compound, symmetry, system, method, remark, result, experiment
TiTa3Se6, P6322, -, HSE06, -, calculated smallest direct gap 0.44 eV, -
Al3BC3, #185, "substitutional Co impurity at the Al site (Co_Al), 6c position, (x, y, z) = (0.35, 0, 0.89)", DD-RSH-CAM, -, trap level Et − Ev (0/-1) 0.42 eV; trap depth Ec − Et (0/-1) 2.49 eV, -
Li2TaNbRu2Si2, P-4m2, -, r²SCAN, -, electron DOS effective mass 0.36 m₀; effective density of states in the conduction band at room temperature 5.3e+18 per cm³; energy separation between the two lowest conduction bands 0.11 eV; hole eff. mass 0.65 m₀; valence-band density-of-states effective mass 1.4 m₀; effective density of states in the valence band at room temperature 4.3e+19 per cm³, -
intermetallic RuCuAl, #129, -, PET-MAD-S 1.6 (machine-learned potential), without LO-TO splitting, top zone-centre optical mode 325 cm⁻¹, -
intermetallic LaNiAuSn2, #129, -, r²SCAN, -, worst-axis resistivity scaling figure of merit ρ0 × λ 25.3 ×10⁻¹⁶ Ω m², -
intermetallic Sc2In, #194, -, r²SCAN, "In frozen waves, with the same functional and other k-points, the mode nearest to the one at 104 cm⁻¹ lies at 90, so that frequency is doubtful", "pressure derivative of the highest mode frequency 4.7 cm-1/GPa; mode Grüneisen parameter γ of the highest optical phonon 1.42; lowest mode Grüneisen parameter γi, excluding modes below 50 cm-1 0.3; bulk modulus 71 GPa", -
Ti2Rh, I4/mmm, "(001) surface, 19.4 Å film", r²SCAN-L, -, average DOS within approximately ±0.2 eV of the Fermi level 1.044 states/eV per atom, -
InGa3Bi, C2/m, -, r²SCAN, -, L* 93; a* 0.00; b* value 0.00; C* (CIELAB color) 0.00, -
TiB3O6, #185, -, r²SCAN, -, shear modulus G 26 GPa; Young's modulus E 64 GPa, -
Na3CmF8, I4/mmm, -, r²SCAN, -, calculated electronic band gap 0.00 eV, -
RbLaZnSe3 (rubidium lanthanum zinc selenide), #63, -, r²SCAN+rVV10, -, electron effective mass along the a axis 0.25 m₀; me*[001] 0.35 m₀; electron effective mass along the b axis 0.67 m₀, -
CdBeTe2 (cadmium beryllium telluride), #26, -, r²SCAN+rVV10, -, centroid of the Cd-projected phonon DOS 101 cm⁻¹; centroid of the Be-projected phonon DOS 402 cm⁻¹; centroid of the Te-projected phonon DOS 112 cm⁻¹, -
alpha-TiPt, -, -, r²SCANh, -, lattice parameter a 4.591 angstrom; b 2.762 angstrom; unit-cell edge length c 4.851 angstrom, "a = 4.55 Å (powder, X-ray diffraction, on the paper's own axes)"
intermetallic Mn2Mg5Ga, #55, -, PBEsol, -, E_form 0.17 eV per atom, -
KPb2P5O15, #7, -, r²SCAN, -, n(K 3p) per atom summed over filled states 6.0; DOS-weighted average of E − E_VBM over occupied K 3p states -10.98 eV; n(Pb 6s) per atom summed over filled states 1.9; DOS-weighted average of E − E_VBM over occupied Pb 6s states -4.73 eV; n(Pb 6p) per atom summed over filled states 0.8; DOS-weighted average of E − E_VBM over occupied Pb 6p states -3.75 eV, -
AgBiSCl2, #63, -, r²SCAN+SOC, "The undoped crystal's own electrons and holes change the coefficient by 10 μV/K or more up to 10¹⁹ per cm³ at 900 K, and the second set's often at heavier doping and lower temperature too. Those values hang on the gap, and on giving electrons and holes the same relaxation time. r2SCAN usually makes a gap too narrow. HSE06 gives these bands a gap of 1.55 eV", "σ/τ (undoped, 600 K) 0.0010 ×10¹⁸ per Ω m s; σ/τ (undoped, 900 K) 0.037 ×10¹⁸ per Ω m s", -
Mo2VReS8 (molybdenum vanadium rhenium sulfide), #44, -, HSE06+D3(BJ), -, E_form -1.05 eV per atom, -
Na4PmTm3Te8, R-3m, -, r²SCAN+rVV10, -, me* in the ab plane 0.42 m₀; me*[001] 0.70 m₀, -
HgZn3SeTe3, #38, -, PET-MAD-S 1.6 (machine-learned potential), without LO-TO splitting, top zone-centre optical mode 181 cm⁻¹, -
anorthite (CAS2), #2, valence-band holes, r²SCAN+SOC, "The holes are so heavy that they may hop rather than move in bands, which the calculation assumes", thermopower at 900 K for a doping level of 1e+18 cm⁻³ 834 μV K⁻¹; thermopower at 900 K for a doping level of 1e+19 cm⁻³ 636 μV K⁻¹; thermopower at 900 K for a doping level of 1e+20 cm⁻³ 437 μV K⁻¹; thermopower at 900 K for a doping level of 1e+21 cm⁻³ 239 μV K⁻¹, -
strontium yttrium tantalate, #87, mobile electrons, HSE06+SOC, -, maximum PF/τ at room temperature 19 ×10¹⁰ W/(m K² s); maximum PF/τ at 600 K 46 ×10¹⁰ W/(m K² s); maximum PF/τ at 900 K 71 ×10¹⁰ W/(m K² s), -
monoclinic calcium titanium silicate (100) deposited on hexagonal cadmium selenide (10-10), -, -, r²SCAN+rVV10 with HSE06 band edges, -, valence-band edge of the film above that of the substrate -2.53 eV; conduction-band edge of the film above that of the substrate 0.745 eV, -
ZnFeRhO4 (zinc iron rhodium oxide), #74, T = 300 K, r²SCAN+U, -, frequency below which phonons contribute 50% of κL in 100 nm grains 96 cm⁻¹; frequency below which phonons contribute 90% of κL in 100 nm grains 241 cm⁻¹, -
ScSeTe, #2, -, SevenNet-l3i5 (machine-learned potential), -, average volume per atom 26.8 Å^3/atom, -